| Crystal | Space group | System | observed | Theory | Average volume per atom [Å³ per atom] |
|---|---|---|---|---|---|
| hcp copper | - | external pressure of 9 GPa | Cu (Fm-3m) at ambient pressure: volume 11.81 Å³/atom (diffraction) | PET-OMAD-S (machine-learned potential) | 11 |
| Ni4MgSc | F-43m | - | - | DFT (r2SCAN) | 13 |
| Al2PAs | R-3m | - | - | r²SCAN+D4 | 17 |
| SrThSc2Si2 | I4mm | - | - | DFT-PBEsol | 24 |
| Cd2STe | P-4m2 | +0.75% biaxial strain in the (001) plane | - | DFT-PBEsol | 29 |
| Zr2ScS4 | Cmmm | - | - | DFT (r2SCAN) | 20 |
| In3TlRbBr5 | P1 | - | - | r²SCAN+rVV10 | 32 |
| Si2GeSn | Fmm2 | -1% uniaxial strain along [010] | - | DFT-PBEsol | 25 |
| Sc3HgO | Pm-3m | - | - | DFT (r2SCAN) | 17 |
| MgYbGe | Pnma | - | - | DFT (r2SCAN) | 22 |
| AsAlNP | Pmm2 | - | - | rSCAN | 16 |
| B1 rubidium chloride | - | - | volume 35.60 Å³/atom (diffraction) | DFT-PBEsol | 35 |
| V5K4O14 | C2 | - | - | DFT (r2SCAN) | 16 |
| Fe2O3·2H2O | C2 | - | - | DFT-PBE | 11 |
| FeV2Se4 | Pm | - | - | DFT (r2SCAN) | 20 |
| Pt2NaO4 | P-1 | - | - | r²SCAN+rVV10 | 13 |